1. AgF8NaTl2 (space group I-4m2): r2SCAN average volume per atom 13.5 Å³ per atom
2. MgCdGe2As4 (space group I-4): r2SCAN average volume per atom 24.9 Å³ per atom
3. Si (space group Ia-3): HSE06 average volume per atom 18.1 Å³ per atom; vs experiment: volume 18.26 Å³/atom (diffraction)
4. Au2CaSrZn2 (space group P2_1/c), 2 + 2 superlattice: HSE06 average volume per atom 23.1 Å³ per atom
5. CoNi2CuAl4 (space group Pmmm): SOGGA average volume per atom 11.8 Å³ per atom
6. CsErS2 (space group P63/mmc): r²SCAN+rVV10 average volume per atom 27.9 Å³ per atom
7. Co2N5TaZr2 (space group Cm): r2SCAN average volume per atom 11.1 Å³ per atom
8. Sc4Se8Y3 (space group C2/m): r2SCAN average volume per atom 23.3 Å³ per atom
9. 1T-niobium diselenide: r²SCAN+rVV10 average volume per atom 22.0 Å³ per atom; vs experiment: NbSe2 (P-6m2): volume 22.24 Å³/atom (diffraction)
10. B20 AlPt, -0.8% uniaxial strain along [001]: PBEsol average volume per atom 14.4 Å³ per atom
11. MoNiTc6 (space group P-6m2): PBEsol average volume per atom 13.8 Å³ per atom
12. silicon monosulfide (space group Cmc2_1), +3% biaxial strain in the (010) plane: LDA (remark: doubtful: the cell's symmetry or starting geometry may have kept it from a lower structure) average volume per atom 21.3 Å³ per atom